At the DD-RSH-CAM level, gallium-site magnesium in BiIn2GaS6 (bismuth indium gallium sulfide) (space group P21/m) shows a (1+/1-) thermodynamic transition level above the valence band edge of 0.71 eV and a (1+/1-) thermodynamic transition level below the conduction band edge of 2.28 eV.
At the DFT-r2SCAN level, Zr3Cu4Ge2 (space group P-62m) shows a highest phonon energy ħω_max of 33 meV.
According to r²SCAN+rVV10 with HSE06 band edges, a tetragonal Ti3Ge(100) contact to trigonal SiO2(10-10) (remark: this method failed a lab check: a barrier's change between two metals on one substrate) has an n-type SBH of 2.32 eV and a p-type SBH of 5.54 eV.
At the DFT-r2SCAN level, the Ni-Rh-Al compound NiRhAl2 (space group Pmma) shows a L* (CIELAB colour) of 74, an a* (CIELAB colour) of 4, a b* value of 9 and a C* value in CIELAB color space of 9.
At the DFT-HSE06 level, yttrium-site molybdenum (12-fold site) in YSi3 (yttrium silicide) (space group I4/mmm) (1 in 8) shows an electronic density of states near the Fermi level (within about 0.4 eV) of 0.359 states/eV per atom.
According to DFT-PBEsol, KNa2AsO4 (space group I-42m) has a G_VRH of 20.78 GPa, a modulus of elasticity (Hill average) of 53.85 GPa, a Poisson's ratio (Hill) of 0.296, an aggregate compressional wave velocity VP of 4.821 km s⁻¹ and a transverse sound velocity vt of the polycrystalline aggregate of 2.597 km s⁻¹.
At the DFT-r2SCAN level, Sr2Zr3O8 (strontium zirconium oxide) (space group C2/m) (at 600 K) shows a lattice contribution to the thermal conductivity along a within one grain of size 100 nm of 2.0 W/(m·K), a κL ∥ b (within one 100 nm grain) of 2.8 W/(m·K) and a c-axis lattice thermal conductivity of a single 100 nm grain of 3.0 W/(m·K).
At the r²SCAN+rVV10 with HSE06 band edges level, interstitial oxygen in leiteite (zinc metaarsenite) (in the growth that favours it most) (remark: further charges may be stable) shows a formation energy in the 0 charge state with the Fermi level at the valence band maximum of 0.97 eV and a formation energy in the -2 charge state with the Fermi level at the valence band maximum of 7.87 eV.
At the MACE-MPA-0+D3(BJ) (machine-learned potential) level, Cd4ZnHg3Se4Te4 (space group Cm) shows a ΔEf of -0.31 eV per atom.
At the DFT-r2SCAN level, margarosanite (Ca2PbSi3O9) shows a bulk/shear modulus ratio of 1.76, a P-wave velocity VP of 5.36 km s⁻¹, a sound velocity vT (shear mode) of 3.05 km s⁻¹, a vm of 3.39 km s⁻¹, a ΘD of 428 K and a lower limit of lattice thermal conductivity of 1.1 W/(m·K).
According to DFT-r2SCAN, Fe68W12Hf11P9 glass (at.%) (remark: a learned potential made the glass; this method failed its lab check) has a lattice component of the thermal conductivity at room temperature of 0.56 W/(m·K).
According to r²SCAN with HSE06 band edges, a vacant cobalt site in Sm2CoScO6 (samarium cobalt scandium oxide) (space group P21/c) (remark: further charges may be stable; 4f levels left out) has a (1+/3-) thermodynamic transition level above the valence band edge of 0.98 eV and a (1+/3-) thermodynamic transition level below the conduction band edge of 3.33 eV.
According to a hybrid's calculation of manganese's light (HSE06 ΔSCF on r²SCAN+U's structure, scaled to measurement), colquiriite LiCAF has a Mn²⁺ emission energy of 2.456 eV.
At the r²SCAN+rVV10 level, La3AgGeTe7 (space group P63) shows a maximum phonon wavenumber of 246 1/cm, a zone-center wavenumber νLO of the highest longitudinal mode of 246 1/cm, an arithmetic mean of the phonon frequencies of 105 1/cm, a TD derived from the average phonon frequency of 202 K, a widest phononic band gap of 50 1/cm and a ZPVE of 19.5 meV atom⁻¹.
According to DFT-r2SCAN, the Pd-Pt-In compound Pd5PtIn2 (space group Pbam) has an interband ε2 at 0.5 eV of 38, an interband ε2 at 0.75 eV of 27, an interband ε2 at 1 eV of 26, an interband ε2 at 1.25 eV of 25, an interband ε2 at 1.5 eV of 31 and an interband ε2 at 2 eV of 29.
At the CCSD(T) embedded in RPA+ level, oxygen vacancy hopping in monoclinic hafnium oxide (doubly positive) (remark: not checked against measurements) shows an energy barrier of the second-shortest elementary jump (2.57 Å) of 0.38 eV.
At the r²SCAN+U level, ZnMnF4 (zinc manganese fluoride) (space group Pnc2) (remark: without LO-TO splitting) shows a maximum zone-center phonon frequency (no LO-TO splitting) of 491 1/cm.
At the DFT-r2SCAN level, the (001) surface of Ta-Pd-Cu compound Ta3PdCu (space group I4mm) (top layer Pd, then Ta) shows a WF of 4.42 eV.
According to r²SCAN+rVV10 with HSE06 band edges, a hydrogen interstitial defect in strontium indium sulfide (SrIn2S4) (space group Fddd) (in the growth that favours it most) has a defect formation enthalpy with the Fermi energy at midgap of 1.23 eV.
According to optPBE-vdW, Rb3LaCl6 (space group R-3) (remark: without LO-TO splitting) has a maximum zone-center phonon frequency (no LO-TO splitting) of 249 1/cm.
According to HISS, Au2NiSn (space group R3m) (+3.6% shear strain between [1-100] and [0001]) has an electronic density of states near the Fermi level (within about 0.2 eV) of 0.335 states/eV per atom, an average electron speed at the Fermi level of 9.560 10⁵ m/s, an energy difference ΔE with respect to the unstrained lattice of 1.159 meV atom⁻¹ and a shear stress of 0.461 GPa.
At the r²SCAN+rVV10 level, γ-S (space group P2/c) shows a ΔEf of 0.00 eV per atom. Measurements on S (monoclinic, P21/c) find a formation enthalpy of 0.3 kJ/mol (298 K, relative to rhombic S).
At the r²SCAN+U+rVV10 shifted to the HSE06 gap level, BaV2Cl6 (barium vanadium chloride) (space group P-31m) shows an E_onset (direct absorption, α = 1/μm) of 4.24 eV, a computed onset–gap separation (E_onset − E_gap) of 0.11 eV, an E_onset (direct absorption, α = 10/μm) of 6.93 eV, a 589 nm absorption coefficient due to k-conserving transitions of 0.00 per μm and an ideal solar cell efficiency η (thickness L = 0.5 μm, direct absorption) of 0.0 %.
According to DFT-r2SCAN, CuTaO3 (copper tantalum oxide) (space group C2/m) (at 600 K) has a median speed of heat-carrying phonons along the highest-κ direction of 2.1 km s⁻¹ and a τ_median of heat carriers along the axis of largest κ of 9.4 ps.